compound	symmetry	case	method	remark	result	experiment
Cr3Ni3Rh2	Immm	-	r²SCAN	-	max. atomic-sphere spin moment m$_{s}$ 2.67 Bohr magnetons	-
Mg$_{3}$In$_{5}$Ga$_{3}$	P-62m, hexagonal	-	r²SCAN	-	theoretical E$_{gap}$ 0.00 eV	-
K$_{4}$ScNp$_{3}$Se$_{8}$	R-3m, rhombohedral	-	r2SCAN+rVV10	-	energy above the convex hull 12 meV per atom; cohesive energy per atom 4.58 eV per atom; density ρ 5.49 g cm⁻³; ΔE$_{f}$ with SOC -1.776 eV per atom	-
IrZn$_{4}$	I4/m, tetragonal	-	r²SCAN	-	interband ε$_{2}$ at 3 eV 15; interband ε$_{2}$ at 5 eV 8.9	-
walstromite (BaCa$_{2}$Si$_{3}$O$_{9}$)	-	$\mathrm{N_{O}}$ defect, site 2i at 0.14 0.86 0.35, in the growth that favours it most	r2SCAN with HSE06 band edges	-	ΔH$_{f}$ (E$_{F}$ = E$_{VBM}$ + E$_{g}$/2) 1.02 eV	-
CsBa2Nb3O10	P4/mmm	-	r2SCAN shifted to the HSE06 gap	-	direct absorption onset at α = 1 μm⁻¹ 3.77 eV; theoretical absorption threshold measured from the band-gap energy 1.01 eV; direct absorption onset at α = 10 μm⁻¹ 4.28 eV; α$_{direct}$ at λ = 589 nm 0.00 per μm; ideal PCE at 0.5 μm absorber thickness (direct transitions only) 0.2 %	-
Cr2Ni3Pt4	C2/m	-	r²SCAN	-	density of states at the Fermi energy including spin-orbit interaction 0.93 per eV per atom; cohesive energy including spin-orbit coupling 4.81 eV per atom	-
ZrTiPt2Si2	Pmc21	(010) surface, 14.9 Å film	r²SCAN	-	work function φ 3.86 eV	-
Hf$_{2}$MoPtSi$_{2}$	Pmn2$_{1}$, orthorhombic	-	BEEF-vdW	doubtful: it includes the strain energy of another functional's geometry	E$_{form}$ -0.81 eV per atom	-
junction between In$_{0.25}$Al$_{0.75}$P and Ge grown on GaAs(110)	-	-	HSE06 + spin-orbit coupling	this method failed a lab check: barrier for electrons	band offset CBM(second layer) − CBM(first layer) 0.041 eV	-
Cd5Hg3S8	P3m1	-1.6% biaxial strain in the (11-20) plane	HSE	-	theoretical E$_{gap}$ 1.23 eV	-
P-3m1 MgI$_{2}$(01-11)/I4/mmm Pr$_{2}$O$_{2}$Te(102) interface	-	-	r2SCAN+rVV10	-	ideal work of separation (W$_{sep}$) 0.556 J m-2; minimum distance across the interface d$_{min}$ 1.92 angstrom; interface dipole potential 0.129 eV	-
C8H18Cu3N12O6S2	P-1	-	r2SCAN+rVV10	-	C$_{24}$ 0.9 GPa; C$_{25}$ 1.4 GPa; C$_{26}$ 5.5 GPa; C$_{34}$ -0.5 GPa; C$_{35}$ 6.3 GPa; C$_{36}$ -2.1 GPa	-
MgB2SiO6	R-3	-	GGA-PBEsol	-	cell volume per atom 8.2 Å³ per atom	-
C38-type manganese aluminum germanide	-	-1% biaxial strain in the (110) plane	r²SCAN	-	N(E) within ~0.2 eV of E$_{F}$ 0.319 states/eV per atom; spin polarisation in the vicinity of the Fermi level 45.73 %; max. atomic spin moment m$_{s}$ 2.557 Bohr magnetons; energy difference ΔE with respect to the unstrained lattice 2.809 meV per atom; average in-plane stress (tensile positive) -3.122 GPa	unstrained MnAlGe (P4/nmm): ordered moment = 1.4 μB (powder, for Mn, neutron diffraction)
P4/nmm LaOBr(001)/Fm-3m Cu(100) interface	-	-	r2SCAN+rVV10	this method missed its lab check	out-of-plane static ε$_{r}$ of the film 11.1	-
ScNi$_{2}$In	Pmma, orthorhombic	-	r²SCAN	-	interband ε$_{2}$ at 0.5 eV 63; interband ε$_{2}$ at 0.75 eV 37; interband ε$_{2}$ at 1 eV 31; interband ε$_{2}$ at 1.25 eV 32; interband ε$_{2}$ at 1.5 eV 27; interband ε$_{2}$ at 2 eV 19	-
SrMgSi	Pnma	-	HSE06 + spin-orbit coupling	-	Seebeck coefficient S$_{a}$ of the undoped material at room temperature 417 μV/K; Seebeck coefficient S$_{a}$ of the undoped material at 600 K 162 μV/K; Seebeck coefficient S$_{a}$ of the undoped material at 900 K 79 μV/K; Seebeck tensor component S$_{bb}$ at room temperature without doping -500 μV/K; Seebeck tensor component S$_{bb}$ at 600 K without doping -286 μV/K; Seebeck tensor component S$_{bb}$ at 900 K without doping -198 μV/K	-
BaVO3	Cmmm	-	GGA-PBEsol	-	cell volume per atom 11.8 Å³ per atom	-
KMgMoCl6	P-31c	-	r2SCAN+U+rVV10	-	mean combined spin moment of each Mo atom and the polarization it induces 3 Bohr magnetons	-
LiHoW$_{2}$O$_{8}$	P2/c, monoclinic	-	r²SCAN	-	average on-site IFC (Li) 37 N/m; average on-site IFC (Ho) 220 N/m; average on-site IFC (W) 814 N/m; average on-site IFC (O) 265 N/m	-
Tl$_{2}$HgO$_{2}$	P2$_{1}$/c, monoclinic	-	r2SCAN+rVV10	-	energy above the convex hull 30 meV per atom; cohesive energy per atom 2.84 eV per atom; density ρ 10.09 g cm⁻³; ΔE$_{f}$ with SOC -0.568 eV per atom	-
Ag(111)/HfSi$_{2}$(111) interface	-	-	r2SCAN+rVV10	-	separation work 1.92 J m-2; work of adhesion (limited to the metal's work of cohesion) 1.92 J m-2; θ$_{c}$ 56 deg; equilibrium interfacial distance d$_{0}$ 1.92 angstrom	-
Ba$_{2}$ScAsO$_{6}$	Fm-3m, cubic	-	r2SCAN50	-	theoretical E$_{gap}$ 8.30 eV	-
Pmmn RuB$_{2}$(110)/P6$_{3}$mc InN(11-20) stack	-	-	r2SCAN+rVV10 with HSE06 band edges	this method failed a lab check: a barrier's change between two metals on one substrate	E$_{c}$ − E$_{F}$ at the interface -0.813 eV; E$_{F}$ − E$_{v}$ at the interface 1.50 eV	-
La$_{3}$ThSi$_{8}$	C222, orthorhombic	-	r²SCAN	-	E$_{form}$ -0.67 eV per atom	-
TlBiGeS$_{3}$	P2$_{1}$/m, monoclinic	-	r2SCAN+rVV10	-	thallium 6s occupation number per atom 1.9; mean energy of the filled thallium 6s states measured from the valence band edge -5.03 eV; thallium 6p occupation number per atom 0.9; bismuth 6s occupation number per atom 2.0; mean energy of the filled bismuth 6s states measured from the valence band edge -10.33 eV; bismuth 6p occupation number per atom 2.1	-
TaPd$_{2}$	Immm, orthorhombic	-	r2SCAN+rVV10	-	density ρ 14.18 g cm⁻³; ΔE vs. competing phases -12 meV per atom; cohesive energy per atom 6.21 eV per atom; Fermi-level density of states 0.56 per eV per atom	-
Heusler Ru$_{2}$FeSn	-	-	r²SCAN	-	density of states at the Fermi energy including spin-orbit interaction 0.47 per eV per atom	-
substitutional Bi on the Ge/Si site at the C49-TiSi$_{2}$(010)/Si$_{0.5}$Ge$_{0.5}$(001) interface	-	0.81×10¹⁴ per cm²	r²SCAN	the reference site may not be converged; an idealized interface; this method failed its lab check	segregation energy E$_{seg}$ from the Si$_{0.5}$Ge$_{0.5}$ interior -1.07 eV; segregation energy E$_{seg}$ referenced to C49-TiSi$_{2}$ bulk (negative = favors interface) -2.59 eV	-
SrCeBr$_{6}$	C2/m, monoclinic	-	HSE	-	theoretical E$_{g}$ (direct) 2.43 eV; theoretical band gap including spin-orbit coupling 2.24 eV; theoretical spin-orbit-corrected direct band-gap energy 2.24 eV	-
Rh2BiSb	P21/c	-	r²SCAN	-	cell volume per atom 20.1 Å³ per atom	-